Computed values

compound; symmetry; system; functional; remark; result; experimental value
FeAl; Pm-3m; +2% uniaxial strain along [110]; MEAM (force field); -; volume per atom 13 A^3/atom; unstrained FeAl (Pm-3m): volume 12.32 Å³/atom (diffraction)
CaHfRu6B4; Pmmm, orthorhombic; -; DFT-r2SCAN; -; "minimum Ru–B interatomic distance 2.15 angstrom; minimum Hf–Ru interatomic distance 2.96 angstrom; minimum Ca–Ca interatomic distance 2.97 angstrom"; -
MnFe6Ga6; Immm; neutral Fe vacancy (site 2 of 2), 26-atom cell; DFT-PBEsol; -; "density of states within about 0.4 eV of the Fermi energy 0.593 states/eV per atom; near-EF spin polarization -25.88 %; total spin moment per cell 26.79 μ_B; max. atomic spin moment ms 3.578 μ_B"; -
CrZrTiO6; P4_2nm, tetragonal; -; r2SCAN+U; -; "Curie temperature 29 K; mean-field ordering temperature 37 K; paramagnetic Curie temperature θp 37 K; energy width of the spin-wave spectrum 18 meV; spin-wave stiffness 41 meV Å²; exchange stiffness constant 0.33 pJ/m"; -
AgTiNbO5; C2/m, monoclinic; -; DFT-r2SCAN; -; volume per atom 14 A^3/atom; -
YBi2O4Br; P4/mmm, tetragonal; -; r2SCAN+SOC; -; intrinsic Seebeck coefficient at 900 K -504 μV K⁻¹; -
MgIrPtZn; F-43m, cubic; neutral N in an interstitial position (N_i), 32-atom supercell, elemental reference states; DFT-HSE06; doubtful: it includes the strain energy of another functional's geometry; formation enthalpy 3.6 eV; -
Cu2MgSiSe4; Pmn21; -; DFT-r2SCAN; -; "minimum Si–Se interatomic distance 2.29 angstrom; minimum Cu–Se interatomic distance 2.40 angstrom; minimum Mg–Se interatomic distance 2.56 angstrom"; -